Calculated properties

CsF12K2Mo3 (R-3m, no. 166) was studied in r2SCAN+U shifted to the HSE06 gap, where its refractive index for 589 nm light polarised normal to the c axis equals 1.51 and its n (E ∥ c, λ = 589 nm) equals 1.55.

BrIrLa2 (R-3m, no. 166) was studied in r2SCAN+rVV10, where its formation energy from the elements equals -1.37 eV per atom.

Within HISS, CrGa (Fd-3m) is found to have a mean atomic volume of 16.1 A^3/atom. In the lab, CrGa (R-3m) shows a volume of 13.78 Å³/atom (diffraction).

Within r2SCAN, the Mo2C–ZnSe (001) interface is found to have a γ_int of 1.82 J m⁻².

Within r2SCAN, C12CoCs4Mg2MnN12 (P4/mmm, no. 123) is found to have a crystallographic density Dx of 2.97 g/cm3 and an energy of cohesion of 5.46 eV per atom.

amorphous Si56Al36Mg8 oxide was studied in r2SCAN+rVV10 (remark: a learned potential made the glass), where its average Al Born effective charge Z* equals 2.70 e, its average Mg Born effective charge Z* equals 2.07 e, its average O Born effective charge Z* equals -1.67 e and its average Si Born effective charge Z* equals 3.15 e.

Ge4Pt3RhSr2 (P-4m2, no. 115) was studied in r2SCAN, where its saturation magnetisation μ_0M_s equals 0.017 T and its Fermi-level spin polarization equals 12 %.

ClFr2I4NbSe (I4mm, no. 107) was studied in HSE06, where its computed Eg equals 1.71 eV.

Within MACE-MPA-0 (machine-learned potential), Ca2Sr6NiPd (Amm2) is found to have a transverse elastic wave velocity in the polycrystal of 1.881 km s⁻¹ and a Debye temperature from elastic constants of 176.8 K.

AuCoNa4O5 (Cmcm, no. 63) was studied in r2SCAN+U, where its second-order elastic constant C11 equals 122 GPa, its second-order elastic constant C12 equals 44.8 GPa, its second-order elastic constant C13 equals 30.9 GPa, its second-order elastic constant C22 equals 112 GPa, its second-order elastic constant C23 equals 59.0 GPa and its second-order elastic constant C33 equals 127 GPa.

Within r2SCAN+rVV10, AuSb(10-10) surface (P63/mmc, no. 194) is found to have an electron work function of 4.52 eV.

Cl7Mn2Rb3 (I4/mmm, no. 139) was studied in HSE06, where its magnitude of the largest Mn magnetic moment within atomic spheres equals 4.45 μB. In experiments on Cl7Mn2Rb3 (I4/mmm), the ordered moment is 4.3 μB (Sr3Ti2O7 type, for Mn, along c, precipitated from solution, neutron diffraction).

Pb2Rh6SnTi3 (Immm, no. 71) (on the lattice of Ti3Rh6SnGe2) was studied in r2SCAN, where its computed Eg equals 0.00 eV.

Within TM, Bi2GeZr6 (P-62c, no. 190) (remark: doubtful: it includes the strain energy of another functional's geometry) is found to have an E − E(P-62m order, 50% unlike pairs) of 123.5 meV per atom.

AgCrCs2S4 (Fddd, no. 70) was studied in r2SCAN+rVV10, where its net spin moment equals 0.12 Bohr magnetons per atom.

Within HSE06, Cl6Fr2GaK (Fm-3m, no. 225) is found to have a computed Eg of 4.89 eV.